Computed values

## cubic yttrium oxyfluoride (space group No. 216)
evGW0 results
theoretical band gap: 8.61 eV
observed: YOF (R-3m): band gap = 7.2 eV (powder)

## HfMnRh<sub>2</sub> (space group No. 123)
DFT (r2SCAN) results
mean Bader charge (Hf): 1.69 e
mean Bader charge (Mn): 0.71 e
mean Bader charge (Rh): -1.20 e

## BaSn<sub>2</sub>O<sub>2</sub>(OH)<sub>2</sub> (space group No. 11), electrons in the conduction band
HSE06 + spin-orbit coupling results
Seebeck coefficient at 900 K (doping 1e+18 per cm³): -679 μV/K
Seebeck coefficient at 900 K (doping 1e+19 per cm³): -481 μV/K
Seebeck coefficient at 900 K (doping 1e+20 per cm³): -287 μV/K
Seebeck coefficient at 900 K (doping 1e+21 per cm³): -122 μV/K

## B2 ScIr, elements: metals
DFT (r2SCAN) results
energy of the cheapest swap of two unlike atoms: 4.75 eV

## CaCoMnGe<sub>2</sub>(100) slab (space group No. 119), 3.9 Å thin film
DFT (LDA) results
remark: doubtful: it includes the strain energy of another functional's geometry
surface energy: 1.61 J/m²

## Hf2Co2Zn (space group Immm)
DFT (r2SCAN) results
bulk modulus: 155 GPa

## MgAg<sub>5</sub> (space group No. 65)
DFT (r2SCAN) results
electrons per atom (filled shells, Ag 4d): 9.9
band centre from the Fermi level (filled shells, Ag 4d): -4.97 eV

## VCrMn<sub>2</sub> (space group No. 123)
DFT (r2SCAN) results
reflectance (450 nm): 43 %
reflectance (550 nm): 48 %
reflectance (633 nm): 47 %
reflectance (650 nm): 46 %

## La<sub>3</sub>CuO<sub>2</sub>S<sub>3</sub> (space group No. 62)
r2SCANh results
theoretical least direct gap: 1.83 eV

## MoCr2Mn2 (space group I4/mmm)
r2SCAN+rVV10 results
largest atomic moment: 3.14 μB
magnetisation: 0.00 T
size of the spin polarisation at Fermi level: 0.00 %

## ZrBi (space group No. 63), Zr 3d core-level photoemission, reference: zirconium, in space group 194
DFT (r2SCAN) results
binding energy from the Fermi level: 179.18 eV
binding energy shift: 0.38 eV
initial state part of the shift: 0.50 eV
screening part of the shift: -0.11 eV

## RbLi2AgBr4 (space group I-42m)
hybrid DFT (HSE06) results
theoretical band gap: 4.42 eV